Compound & Symmetry & Case & Theory & Remark & Result & measured \\
\hline
Pt & - & - & GGA-PBE & - & mass density 20.81 g cm⁻³; avg. NN distance r$_{NN}$ 2.803 Å; lattice constant a 3.964 Å; average Pt-site bond length (12 nearest neighbors) 2.803 Å & density 21.4 g/cm³ (fcc, 293 K), a = 3.924 Å (fcc) \\
orthorhombic RaBaPb$_{2}$O$_{6}$ & Imm2, No. 44 & - & r²SCAN & - & cell volume per atom 16 Å³/atom & - \\
tetragonal MgPbSe$_{2}$ & P4/mmm, No. 123 & - & PET-OMat-S (machine-learned potential) & - & cell volume per atom 26 Å³/atom & - \\
3C-SiC & F-43m & +1% biaxial strain in the (001) plane & HSEsol & - & calculated lowest direct band-gap energy E$_{dir}$ 5.657 eV & unstrained SiC (cubic, F-43m): smallest direct gap 6.0 eV (300 K) \\
trigonal Si$_{3}$B$_{2}$C$_{3}$S$_{2}$ & P3m1, No. 156 & - & HSE06 & - & calculated band gap E$_{g}$ 2.3 eV & - \\
tetragonal MgIn$_{2}$Te$_{4}$ & I$\bar{4}$2m, No. 121 & - & r²SCAN+rVV10 & - & calculated offset of the lowest direct gap above the band gap E$_{g}$ in a free-standing single layer 0.03 eV; depth of the highest occupied state below the vacuum level in an isolated layer 5.83 eV; work function difference ΔΦ between the two faces of a free-standing layer 0.00 eV; calculated E$_{g}$(monolayer) − E$_{g}$(bulk) 0.82 eV; net magnetic moment per unit area of a freestanding monolayer 0 μB per nm² & - \\
Cu2CdSnTe4 & I-42m & - & r²SCAN & - & cell volume per atom 30 Å³/atom & - \\
TiN & - & +1% uniaxial strain along [111] & GGA-PBEsol & - & electron-phonon resistivity at 300 K 15 micro-ohm cm & unstrained TiN (face-centred cubic, Fm-3m): resistivity 21.7 μΩ cm \\
rhombohedral NiCr$_{3}$O$_{6}$ & R3, No. 146 & - & r²SCAN+U & - & cell volume per atom 10 Å³/atom & - \\
rhombohedral BiSbS$_{3}$ & R3m, No. 160 & two-dimensional crystal, 1 layer & HSE06 & doubtful & valence band maximum below the vacuum level 6.4 eV & - \\
α-Ca & - & -4.5% biaxial strain in the (001) plane, other dimensions held & r²SCAN & - & ρ$_{ab}$ (phonon-limited, 300 K) 8.401 micro-ohm cm; ρ$_{ph}$(300 K) along c 8.296 micro-ohm cm; conduction-electron mean free path at 300 K 18.06 nm & unstrained Ca (Fm-3m): resistivity 3.36 μΩ cm (polycrystal, 293 K, handbook value), resistivity 3.5 μΩ cm (293 K) \\
monoclinic Cd$_{3}$ZnS$_{4}$ & Cm, No. 8 & +2.4% uniaxial strain along [100] & r²SCAN & - & harmonic average of the effective mass of holes over crystal directions 0.437 m_0; E(ε) − E(0) 2.352 meV atom⁻¹; σ$_{uniaxial}$ (tensile > 0) 1.418 GPa & - \\
tetragonal Ba$_{2}$HfZrO$_{6}$ & P4/mmm, No. 123 & - & DD-r²SCANH with spin-orbit coupling & - & DD-r²SCANH E$_{g}$(min. direct) − E$_{g}$(fundamental) 0.06 eV & - \\
monoclinic Rb$_{3}$LuCl$_{6}$ & P2$_{1}$/c, No. 14 & - & GGA-PBE & - & mass density 3.05 g cm⁻³; energy above the convex hull of competing phases -21 meV atom⁻¹; atomization energy per atom 3.67 eV per atom & - \\
orthorhombic CaPb$_{2}$Cl$_{6}$ & Immm, No. 71 & - & r²SCAN+rVV10 & - & mass density 4.57 g cm⁻³; energy above the convex hull of competing phases 39 meV atom⁻¹; atomization energy per atom 3.68 eV per atom & - \\
rutile GeO2 & P42/mnm & - & GGA-PBEsol & - & elastic stiffness coefficient c$_{33}$ 533.4 GPa; elastic stiffness coefficient c$_{44}$ 142.2 GPa; isotropic Poisson ratio (VRH) 0.257; longitudinal acoustic velocity (polycrystalline average) 8.154 km/s; shear sound speed (polycrystalline) 4.661 km/s; θ$_{D}$ from the mean sound velocity 730.0 K & C33 599.4 GPa (single crystal, ultrasonics), C44 161.5 GPa (single crystal, ultrasonics), Poisson's ratio 0.26 (tetragonal), longitudinal speed of sound 8.56 km/s (rutile, 298 K), transverse speed of sound 4.9 km/s (rutile, 298 K), Debye temperature 773.3 K (rutile, 293 K, from elastic constants, Hill average of single-crystal elastic constants, ultrasonic pulse) \\
monoclinic In$_{2}$GeSiO$_{7}$ & Cm, No. 8 & neutral V$_{O}$ (site 2 of 5), 33-atom cell, from the pure elements & RPBE & doubtful: it includes the strain energy of another functional's geometry & E$_{f}$ 2.4 eV & - \\
orthorhombic Cs$_{2}$PtO$_{3}$ & Immm, No. 71 & - & r²SCAN & - & maximum local magnetic moment 0.60 Bohr magnetons; net magnetization 0.00 T; absolute spin polarisation at the Fermi level 0.0 %; energy by which FM order is favored over the best competing order -7 meV per magnetic atom & - \\
monoclinic TcSb$_{2}$O$_{5}$ & C2/m, No. 12 & - & r²SCAN & - & cell volume per atom 16 Å³/atom & - \\
Ag3VO4 & I-42m & - & r²SCAN+U & - & cell volume per atom 15 Å³/atom & Ag3VO4 (C2/c): volume 14.55 Å³/atom (153 K, diffraction) \\
monoclinic LiMnO$_{2}$ & C2/m, No. 12 & - & GGA-PBE & - & cell volume per atom 9 Å³/atom & LiMnO2 (Pmmn): volume 9.23 Å³/atom (diffraction) \\
AlCu & R-3m & - & r²SCAN & - & electron-phonon resistivity at 300 K 6 micro-ohm cm & AlCu (body-centered orthorhombic): resistivity 11.4 μΩ cm \\
rhombohedral GaInAs$_{2}$ & R$\bar{3}$m, No. 166 & - & r²SCAN+rVV10 & - & D(E) averaged from about 0.2 eV below to about 0.2 eV above E$_{F}$ 0.540 states/eV per atom; mean magnitude of the group velocity on the Fermi surface 7.740 10⁵ m/s & - \\
trigonal Al$_{3}$NP$_{2}$ & P3m1, No. 156 & +0.8% biaxial strain in the (11-20) plane & HSE06 & - & calculated band gap E$_{g}$ 0.8 eV & - \\